DFT results

formula  symmetry  method  formation energy [eV per atom]  measured
TiNbS2  Imm2  GGA-PBEsol  -1.38  -
K₃Y₃RhO₈  R-3m, no. 166  r2SCAN meta-GGA  -2.56  -
magnesium niobate (MgNb₂O₆)  C2/m, no. 12  HSE06 hybrid DFT  -2.77  MgNb2O6 (Pbcn): formation enthalpy = -2576 kJ/mol (powder, DSC heat of reaction of MgO with Nb2O5)
Li13Ti15C135  Cmmm  r2SCAN meta-GGA  -0.17  -
Sr₂Pt₄Al₃Sn  P-4m2, no. 115  r2SCAN meta-GGA  -1.00  -
titanium nitride (TiN)  P6₃/mmc, no. 194  GGA-PBEsol  -1.71  TiN (cubic, Fm-3m): formation enthalpy = -336.4 kJ/mol (298 K)
ZnInGaSe₂S₂  P1, no. 1  r2SCAN meta-GGA  -0.81  -
PbWF6  R-3  vdW-DF  -2.53  -
ZnMnSe2  P3m1  r2SCAN meta-GGA  -0.88  -
CuIn2PS2  I-4m2  PET-OMat-S (machine-learned potential)  -0.40  -
CuGa₃Sb₂Te₂  P-4m2, no. 115  GGA-PBEsol  -0.17  -
MgZr3Al  Cmcm  r2SCAN meta-GGA  -0.17  -
CaHCl₃  P2₁/c, no. 14  r²SCAN+rVV10  -1.90  -
ScAlSi₂O₇  C2, no. 5  r2SCAN meta-GGA  -3.27  -
Ho2BiO2  I4/mmm  r2SCAN meta-GGA  -3.00  -
BaGeN₂  P4/nmm, no. 129  HSE06 hybrid DFT  -0.23  -